Computed values

Crystal & Space group & Case & Method & Remark & Result & experimental value \\
\hline
K$_{2}$P$_{2}$Pt & Cmcm, no. 63 & - & HSE06 & - & theoretical band gap 1.2 eV & - \\
AlCoF6 & P-1 & - & r2SCAN+U & - & largest atomic moment 3.19 μB; magnetisation 0.00 T; lead of parallel spins over the best other order -3 meV per magnetic atom & - \\
Cs$_{2}$I$_{6}$Tc & Fm$\bar{3}$m, no. 225 & - & r2SCAN+rVV10 & - & magnetic moment 0.0 μB/atom & - \\
SeZn & - & +2.4% biaxial strain in the (001) plane & PBE & without LO-TO splitting & highest zone-center phonon 206 cm-1 & unstrained SeZn (zinc blende, F-43m): highest zone-centre phonon = 205 cm⁻¹ (powder, 300 K, Raman scattering) \\
F$_{6}$TiV & P2$_{1}$/c, no. 14 & - & r2SCAN+U & - & density 3.26 g/cm³; energy above competing phases 10 meV/atom & - \\
AlGaO$_{3}$ & R3m, no. 160 & +1.5% biaxial strain in the (0001) plane, other dimensions held & rev-vdW-DF2 & - & theoretical band gap 1.8 eV & AlGaO3 (alloy, R-3c): band gap = 6.45 eV (film, XPS energy-loss onset) \\
LaNiO$_{4}$Sr & Cmmm, no. 65 & - & r²SCAN & - & energy above competing phases -21 meV/atom & - \\
TlAgI2 & I4/mcm & - & HSE06 & - & theoretical band gap 2.2 eV & - \\